First-principles data

NiVSe2 (nickel vanadium selenide) (space group P21/c) by r2SCAN+rVV10 -> Néel point 109 K, mean-field transition temperature T_MF 213 K, Θ_CW 99 K, magnon bandwidth 204 meV, highest magnon speed 25 km/s
Sc2CoInC (scandium cobalt indium carbide) (space group P4/mmm) by r2SCAN -> Néel point 426 K, mean-field transition temperature T_MF 701 K, magnon bandwidth 367 meV
ZnCo(PO4)(OH) (space group P-1) by r2SCAN+U -> Néel point 4.1 K, mean-field transition temperature T_MF 9.9 K, Θ_CW 0.31 K, magnon bandwidth 2.5 meV, highest magnon speed 0.63 km/s
Cu2CoCl4 (copper cobalt chloride) (space group I-42m) by r2SCAN+U -> Néel point 1.0 K, mean-field transition temperature T_MF 2.3 K, Θ_CW -2.1 K, magnon bandwidth 0.40 meV, highest magnon speed 0.32 km/s
La2Cu2O5 (space group Pbam) by r2SCAN -> Néel point 246 K, mean-field transition temperature T_MF 450 K, Θ_CW -251 K, magnon bandwidth 398 meV, highest magnon speed 180 km/s, lowest spin-wave speed c_min 34 km/s [measured: Néel temperature 120 K (by NMR and muon spin relaxation)]
NaFe(SO4)F (space group C2/c) by r2SCAN+U -> Néel point 18 K, mean-field transition temperature T_MF 68 K, Θ_CW -70 K, magnon bandwidth 8.8 meV, highest magnon speed 4.7 km/s, lowest spin-wave speed c_min 0.97 km/s
Ra2VCl6 (radium vanadium chloride) (space group P21/c) by r2SCAN+U+rVV10 -> Néel point 1.6 K, mean-field transition temperature T_MF 3.5 K, Θ_CW -9.6 K, magnon bandwidth 1.1 meV, highest magnon speed 0.85 km/s
FeNiP (iron nickel phosphide) (space group I-4m2) by r2SCAN -> Néel point 450 K, mean-field transition temperature T_MF 593 K, magnon bandwidth 216 meV, highest magnon speed 88 km/s
RbFeRu2O8 (rubidium iron ruthenium oxide) (space group C2/m) by r2SCAN -> Néel point 388 K, mean-field transition temperature T_MF 771 K, Θ_CW -346 K, magnon bandwidth 192 meV
Ca2CoTiO6 (calcium cobalt titanium oxide) (space group P21/c) by r2SCAN+U -> Néel point 4.1 K, mean-field transition temperature T_MF 5.2 K, Θ_CW -5.9 K, magnon bandwidth 3.3 meV, highest magnon speed 2.2 km/s, lowest spin-wave speed c_min 1.2 km/s
NH4Fe(HAsO4)2 (space group P-1) by r2SCAN+U -> Néel point 24 K, mean-field transition temperature T_MF 43 K, Θ_CW -55 K, magnon bandwidth 5.2 meV, highest magnon speed 2.9 km/s, lowest spin-wave speed c_min 0.85 km/s
BaCuTe2O7 (space group Ama2) by r2SCAN -> Néel point 16 K, mean-field transition temperature T_MF 71 K, Θ_CW -76 K, magnon bandwidth 38 meV, highest magnon speed 31 km/s
MgTi2O4 (magnesium titanium oxide) (space group I41/a) by r2SCAN+U -> Néel point 30 K, mean-field transition temperature T_MF 67 K, Θ_CW -16 K, magnon bandwidth 48 meV, highest magnon speed 8.6 km/s, lowest spin-wave speed c_min 6.9 km/s
C4H6MnO6 (space group P212121) by r2SCAN+U+rVV10 -> Néel point 3.5 K, mean-field transition temperature T_MF 5.9 K, Θ_CW -7.1 K, magnon bandwidth 0.67 meV, highest magnon speed 0.32 km/s, lowest spin-wave speed c_min 0.17 km/s
BaMnFeF7 (barium manganese iron fluoride) (space group Cc) by r2SCAN+U -> Néel point 59 K, mean-field transition temperature T_MF 155 K, Θ_CW -130 K, magnon bandwidth 19 meV, highest magnon speed 3.3 km/s, lowest spin-wave speed c_min 2.0 km/s [measured: BaMnFeF7 (P21/c): Néel temperature 85 K]
Fe(SeO4)F (space group P-1) by r2SCAN+U -> Néel point 109 K, mean-field transition temperature T_MF 201 K, Θ_CW -220 K, magnon bandwidth 22 meV, highest magnon speed 11 km/s, lowest spin-wave speed c_min 4.2 km/s